Computed values

formula  space group  system  functional  remark  result  expt.
fluorite-type LaH2  Fm-3m  +1% biaxial strain in the (001) plane  r2SCAN  -  minimum optical phonon frequency ω$_{min}$ at the Γ point (imaginary modes negative) 797.3 1/cm; basal-plane ρ$_{e}$-ph at 300 K 22.65 uOhm cm; phonon contribution to the c-axis resistivity at 300 K 21.36 uOhm cm; electron-phonon interaction constant lambda 0.262; electron mean free path (EMFP) at 300 K 7.968 nm  unstrained LaH2 (Fm-3m): resistivity 30 μΩ cm (295 K)
antifluorite Na$_{2}$O  -  under uniaxial strain of -2% in the [001] direction  PET-OMAD-S (machine-learned potential)  -  strain-induced change in total energy 1.734 meV/atom; axial stress under uniaxial loading (tensile positive) -1.953 GPa  -
cubic SnSrTi$_{2}$O$_{6}$  Fm$\bar{3}$m, cubic  -  PBEsol  -  G$_{VRH}$ 104.2 GPa; modulus of elasticity (Hill average) 263.8 GPa; single-crystal elastic constant C11 331.8 GPa; single-crystal elastic constant C12 116.0 GPa; single-crystal elastic constant C44 101.7 GPa  -
rhombohedral TlLaSe$_{2}$  R$\bar{3}$m, rhombohedral  -  PBE  -  net magnetization 0.00 μB per atom  -
B2 CsBr  -  -  PBE  -  bulk modulus B 12 GPa  bulk modulus 15.6 GPa (adiabatic)
orthorhombic SbN  Pnma, orthorhombic  -  HSE06  -  calculated E$_{g}$^dir 1.73 eV  -
rhombohedral Li$_{2}$Lu$_{2}$ON$_{2}$  R$\bar{3}$m, rhombohedral  -  r2SCAN  -  calculated density 8.46 g/cm³; energy relative to competing phases 112 meV/atom; cohesive energy of the solid 5.38 eV atom⁻¹  -
monoclinic MgCrP$_{2}$O$_{7}$  C2, monoclinic  -  r2SCAN+U  -  average volume per atom 11.0 Å3/atom  -
rhombohedral ordered K$_{0.75}$Li$_{0.25}$I  R3m, rhombohedral  -  HSE06  -  calculated E$_{g}$^dir 5.00 eV  -
orthorhombic RbBr$_{3}$  Pnma, orthorhombic  -  r2SCAN  -  ε$_{elec}$ from r2SCAN 3.42  -
orthorhombic RbBa$_{3}$As$_{2}$H  Imm2, orthorhombic  -  r2SCAN  -  calculated density 4.69 g/cm³; energy relative to competing phases 65 meV/atom; cohesive energy of the solid 3.12 eV atom⁻¹  -
cubic PdAs  Pm$\bar{3}$m, cubic  -  r2SCAN, for the best-conducting or the mean polarisation  above a zero of ε1 at 2.45 eV that is too damped to count  lowest plasmon energy for the electric field along the most conductive direction or averaged over directions 18.55 eV  -